Computed values

At the DFT-r2SCAN level, Zn4Ta2O9 (P-3c1) shows an average volume per atom of 10.9 Å³/atom. According to DFT-HSE06, Ba2ZnBi2 (Cmc21) has an average volume per atom of 38.5 Å³/atom. Experimentally, Ba2ZnBi2 (Ibam) has a volume of 36.96 Å³/atom (200 K, diffraction). According to rVV10, C10H14O4Pt (P-1) (+0.5% biaxial strain in the (001) plane) has an average volume per atom of 9.2 Å³/atom. In the lab, unstrained C10H14O4Pt (P-1) shows a volume of 9.54 Å³/atom (200 K, diffraction). At the Stillinger-Weber (force field) level, CdHg3Te4 (I-42m) (at 3 GPa) shows an average volume per atom of 31.7 Å³/atom. At the r2SCAN+rVV10 level, Sr4Ta6O19 (I23) shows an average volume per atom of 14.3 Å³/atom. At the PET-OMat-S (machine-learned potential) level, Ru2Ge3 (C2/c) shows an average volume per atom of 17.4 Å³/atom. Measurements on Ru2Ge3 (Pbcn) find a volume of 15.11 Å³/atom (diffraction). According to PET-MAD-S 1.6 (machine-learned potential), Y2Ni8SiGe (Immm) (+1% biaxial strain in the (001) plane) has an average volume per atom of 13.7 Å³/atom. According to DFT-PBEsol, Ir3Ge7 (Im-3m) has an average volume per atom of 16.3 Å³/atom. At the DFT-PBEsol level, Cs2PoBr2Cl4 (I4/mmm) shows an average volume per atom of 33.9 Å³/atom. According to DFT-r2SCAN, Fe2Ni3Pd2 (C2/m) has an average volume per atom of 12.4 Å³/atom. At the DFT-PBEsol level, Hf7TiMo2Ir6 (C2) shows an average volume per atom of 16.7 Å³/atom. At the DFT-r2SCAN level, Sc4N3 (R-3m) shows an average volume per atom of 13.4 Å³/atom.